Calculated properties

In₃Au₈Sr₃ in C2/m was studied in r2SCAN, where its resistivity times mean free path along worst axis equals 29.3 ×10⁻¹⁶ Ω m². Within HSE06 with spin–orbit coupling, Mo₃RbSe₃ in P6₃/m is found to have a undoped Seebeck coefficient with scattering by density of states (300 K) of -15 μV/K, a undoped Seebeck coefficient with scattering by density of states (600 K) of -8 μV/K and a undoped Seebeck coefficient with scattering by density of states (900 K) of -5 μV/K. ZnLiAsO₄ in R3 (pH: 7) was studied in a Pourbaix diagram (r2SCAN+rVV10, with tabulated energies of ions and oxides), where its driving force to decompose in water at pH 7 and 1.23 V equals 0.10 eV per atom, its share of its atoms other than O and H that dissolve or leave as gas at pH 7 and 1.23 V equals 44 % and its volume of the solids with oxygen that it turns into at pH 7 and 1.23 V, over its own equals 1.1. Within r2SCAN with spin–orbit coupling, electrons in the conduction band of Lu₂O₃ in R3̄c is found to have a Seebeck coefficient at 300 K (doping 1e+18 per cm³) of -381 μV/K, a Seebeck coefficient at 300 K (doping 1e+19 per cm³) of -192 μV/K and a Seebeck coefficient at 300 K (doping 1e+20 per cm³) of -58 μV/K. TlAgI3 in P21/m was studied in r2SCAN+rVV10, where its colour CIELAB (L*) equals 42, its colour CIELAB (a*) equals 21, its colour CIELAB (b*) equals -4 and its colour CIELAB (C*) equals 22. PtCo₄ in I4/m was studied in HSE06, where its magnetic moment equals 1.71 μB per atom. Within r2SCAN with spin–orbit coupling, Na₂CN₂ in C2/m is found to have a valence spin splitting of 0.00 meV, a valence spin splitting coefficient α of 0.00 eV Å, a conduction spin splitting of 0.00 meV and a conduction spin splitting coefficient α of 0.00 eV Å. Within r2SCAN+rVV10, Pu₂LaTl₃Te₆ in C2/m is found to have a field gradient Vzz (La) of 1.98 ×10²¹ V/m², a field gradient's asymmetry (La) of 0.09, a quadrupole coupling size (La) of 9.85 MHz and a highest NQR line (La) of 2.11 MHz. Within r2SCAN, MgB₄ in Pnma is found to have a static dielectric constant of 22.0. Rh2NiInB in P4/mmm was studied in PBEsol, where its bulk modulus equals 210 GPa. Within r2SCAN+U, NaTiVF6 in C2/c is found to have a field gradient Vzz (Na) of -0.23 ×10²¹ V/m², a field gradient's asymmetry (Na) of 0.43, a quadrupole coupling size (Na) of 0.591 MHz, a highest NQR line (Na) of 0.304 MHz, a field gradient Vzz (Ti) of 7.94 ×10²¹ V/m² and a field gradient's asymmetry (Ti) of 0.08. Ag₅RbSe₃ in P4/nbm was studied in r2SCAN, where its mean Bader basin volume (Rb) equals 27.9 Å³, its mean Bader basin volume (Ag) equals 18.8 Å³ and its mean Bader basin volume (Se) equals 28.1 Å³.